We ran r²SCAN+rVV10 on Y₂NiBr (space group Pnma, no. 62) and found that its calculated VBM–CBM gap is 0.00 eV.

When trisodium orthovanadate (Na₃VO₄) (space group P2₁/c, no. 14) is calculated with r2SCAN, the calculated VBM–CBM gap is 4.08 eV.

When wurtzite boron monophosphide (+2.4% equibiaxial strain in (112̄0), other strain components zero) is calculated with PBEsol, the calculated VBM–CBM gap is 0.89 eV. Measurements on unstrained BP (F-43m) find a band gap of 2.0 eV (300 K).

We ran GW (G0W0 from PBE) on rhombohedral potassium metaniobate (space group R3m, no. 160) (P = 4 GPa) and found that its calculated VBM–CBM gap is 3.22 eV.

We ran r2SCAN on K₄Ti₂Ta₂O₁₁ (space group R3̄m, no. 166) and found that its calculated VBM–CBM gap is 3.19 eV.

We ran HSE06 on CsAg3TiS4 (space group P-43m) and found that its calculated VBM–CBM gap is 2.41 eV.

We ran vdW-DF-cx on Li₂BaSnS₄ (space group I4̄2m, no. 121) and found that its calculated VBM–CBM gap is 2.39 eV. Experiment gives Li2BaSnS4 (I-42m) a band gap of 3.07 eV (powder).

We ran HSE06 on Bi₂Si₂O₇ (space group C2/m, no. 12) and found that its calculated VBM–CBM gap is 3.49 eV.

When BiCdO₂Br (space group Cmcm, no. 63) is calculated with G0W0 with spin-orbit coupling, the calculated VBM–CBM gap is 3.12 eV. Experiment gives BiCdO2Br (alloy, I4/mmm) a band gap of 2.76 eV (nanostructure, diffuse reflectance).

We ran HSE06 on CsErSiS4 (space group P212121) (remark: 4f levels left out) and found that its calculated VBM–CBM gap is 3.97 eV.

We ran PBEsol on 4H hexagonal metallic silver (biaxially strained by -4.5% in the (0001) plane) and found that its calculated VBM–CBM gap is 0.00 eV. When unstrained Ag (Fm-3m) is measured, the band gap is 0 eV (a metal, no gap).

We ran r²SCAN+rVV10 on NiC₆I₂ (space group R3̄m, no. 166) and found that its calculated VBM–CBM gap is 0.00 eV.

When a sheet of Bi2Te2Se (space group R-3m) (2 layers) is calculated with HSE06, the calculated VBM–CBM gap is 0.80 eV. Experiment gives bulk Bi2Te2Se (kawazulite, rhombohedral tetradymite-type, R-3m) a band gap of 0.3 eV (single crystal, 295 K, infrared reflectance with Kramers-Kronig analysis).

We ran PBE on CaF2-type PtGa₂ (biaxially strained by +2% in the (110) plane) and found that its calculated VBM–CBM gap is 0.00 eV. In experiments on unstrained PtGa2 (CaF2 type, Fm-3m), the band gap is 0 eV (a metal, no gap).

We ran HSE06@PBE on AlBNP (space group P3m1, no. 156) (biaxially strained by +0.8% in the (0001) plane) and found that its calculated VBM–CBM gap is 2.14 eV.

When W₂TeO₉ (space group Cmmm, no. 65) is calculated with HSE06@PBE, the calculated VBM–CBM gap is 2.25 eV.

When potassium tetrahydridoborate (KBH₄) (space group Fm3̄m, no. 225) is calculated with r2SCAN, the calculated VBM–CBM gap is 5.99 eV.

We ran HSE06 on NaLiTiO3 (space group C2/m) and found that its calculated VBM–CBM gap is 4.73 eV.

When Mo2TiSe6 (space group P-3m1) is calculated with rev-vdW-DF2, the calculated VBM–CBM gap is 0.00 eV.

When actinium(III) bromide (AcBr₃) (space group P6₃/m, no. 176) is calculated with r2SCAN, the calculated VBM–CBM gap is 4.62 eV.

We ran r2SCAN on a (010)-oriented film of TaMo (film thickness ~9 Å, {110}-oriented with respect to the parent cubic axes, W in place of the outermost Ta) and found that its calculated VBM–CBM gap is 0.00 eV.

When BaTiN₂ (space group P6̄m2, no. 187) is calculated with LDA, the calculated VBM–CBM gap is 0.00 eV.

We ran HSE06 on BNH2 (space group P3m1) and found that its calculated VBM–CBM gap is 7.25 eV.

We ran an optimally tuned hybrid with spin-orbit coupling on LiCdPS₄ (space group I4̄, no. 82) and found that its calculated VBM–CBM gap is 4.80 eV.